Cs2LiAl3F12 (R-3m, hexagonal axes, Z = 3) | measured | volume of the conventional unit cell 740 Å³
ThSiO4 (I41/amd, Z = 4, diffraction) | measured | volume of the conventional unit cell 322.7 Å³
ZnSe (P63mc, Z = 2, single crystal) | measured | volume of the conventional unit cell 90.76 Å³
HgHo (CsCl type, Pm-3m, Z = 1, 298 K) | measured | volume of the conventional unit cell 49.03 Å³
Hg5Au6 (P63/mcm, 22 atoms per cell, diffraction) | measured | volume of the conventional unit cell 429.9 Å³
CeCdAu (P-62m, Z = 3, diffraction) | measured | volume of the conventional unit cell 217.6 Å³
CrCl3 (hexagonal CrCl3 type, P3212, Z = 6) | measured | volume of the conventional unit cell 539.4 Å³
SiMo3 (Pm-3n, 8 atoms per cell, diffraction) | measured | volume of the conventional unit cell 116.6 Å³
PrRu4P12 (skutterudite, Im-3, Z = 2) | measured | volume of the conventional unit cell 521.5 Å³
RbNb3VCl11 (Pnma, Z = 4, 293 K, diffraction) | measured | volume of the conventional unit cell 1495 Å³
Fe4N (cubic, Pm-3m, 5 atoms per cell) | measured | volume of the conventional unit cell 55 Å³
NiSbS (P213, 12 atoms per cell, diffraction) | measured | volume of the conventional unit cell 209 Å³
C5H8P2O7S2 (C2/c, Z = 4, 100 K, diffraction) | measured | volume of the conventional unit cell 1017 Å³
LaIrSi3 (BaNiSn3-type tetragonal, I4mm, Z = 2, 300 K, powder neutron diffraction) | measured | volume of the conventional unit cell 179.9 Å³
Ca4Al6WO16 (I-43m, 54 atoms per cell, diffraction) | measured | volume of the conventional unit cell 801.8 Å³
MnMoO4 (C2/m, Z = 8, diffraction) | measured | volume of the conventional unit cell 683.1 Å³